Computed values

[GGA-PBEsol] hexagonal V3AlC2 (No. 194): lowest ω_opt(Γ) (< 0 if imaginary) = 84.58 cm^-1, phonon contribution to the basal-plane electrical resistivity at 300 K = 16.02 μΩ-cm, phonon-limited resistivity along the c axis at 300 K = 50.73 μΩ-cm, electron-phonon mass enhancement parameter λ = 0.250, electron mean free path at 300 K = 7.611 nm
[r²SCAN shifted to the HSE06 gap] monoclinic BaNiN3 (No. 12): n (E ∥ b, λ = 589 nm) = 2.20, real part of the refractive index at 589 nm with the electric field 9° off the a axis = 3.21, n (λ = 589 nm, E nearly ⊥ ab) = 3.98
[r²SCAN] monoclinic TaP2 (No. 12): volume-specific absorption cross-section σ_abs/V of a small sphere in H₂O (400–700 nm) = 7.1 μm²/μm³, volume-specific absorption cross-section σ_abs/V of a small sphere in H₂O (700–1350 nm) = 2.7 μm²/μm³
[r²SCAN+rVV10] monoclinic Mg3Te2Se (No. 9): elastic constant C11 = 66.1 GPa, elastic constant C12 = 32.7 GPa, elastic constant C13 = 28.2 GPa, elastic constant C22 = 65.9 GPa, elastic constant C23 = 28.5 GPa, elastic constant C33 = 69.8 GPa
[r²SCAN+rVV10] La3Au3Bi4 (I-43d): bulk modulus divided by modulus of rigidity = 1.93, longitudinal wave speed cL = 3.37 km/s, vt = 1.87 km/s, average speed of sound = 2.08 km/s, Debye temperature θD = 205 K, minimum phonon thermal conductivity = 0.43 W m⁻¹ K⁻¹
[PBEsol+D3(BJ)] K2H2Te (C2/c): volume per atom = 24.5 Å3/atom
[r²SCAN+rVV10] R3c BiFeO3(11-20) on Pnma SrSnO3(001): ideal work of separation = 2.88 J m⁻², minimum atom–atom distance between film and substrate = 1.90 Å, interface dipole potential = -0.36 eV
[rVV10] monoclinic BiSI (No. 12): volume per atom = 32.1 Å3/atom; vs experimental value: BiSI (Pnma): volume 29.62 Å³/atom (diffraction)
[r²SCAN+rVV10 with HSE06 band edges] monoclinic ordered WSe0.5S1.5 (No. 6), antisite selenium on the tungsten sublattice, 1a position with (x, y, z) = (0, 0, 0): acceptor level (0/-) above Ev = 0.77 eV, acceptor level (0/-) below Ec = 0.77 eV, double acceptor level (-/2-) above Ev = 1.30 eV, double acceptor level (-/2-) below Ec = 0.24 eV
[r²SCAN+rVV10] orthorhombic LiEuSb (No. 62), 121Sb Mössbauer spectroscopy: δIS (Sb, rel. to InSb) = 1.78 mm/s, quadrupolar coupling constant at the Sb nucleus = -2.03 mm/s, Vzz at the Sb nucleus = 4.64 ×10²¹ V/m², Sb quadrupolar asymmetry parameter ηQ = 0.52
[r²SCAN and r²SCAN+rVV10] 3R-MoSe2: ordinary refractive index = 4.009, nc = 2.621; vs experimental value: MoSe2 (2H, P63/mmc): refractive index 4.93 (at 590 nm, Kramers-Kronig reflectivity); MoSe2 (layered, uniaxial, P63/mmc): refractive index 4.21 (at 1550 nm, in the basal plane, spectroscopic ellipsometry)
[Meep, on r²SCAN with the gap of HSE06] TlGa3Al4I16 (P1): extinction ratio of the wire grid at 193 nm = 45.6 dB, 193 nm transmittance as a wire-grid polarizer = 28 %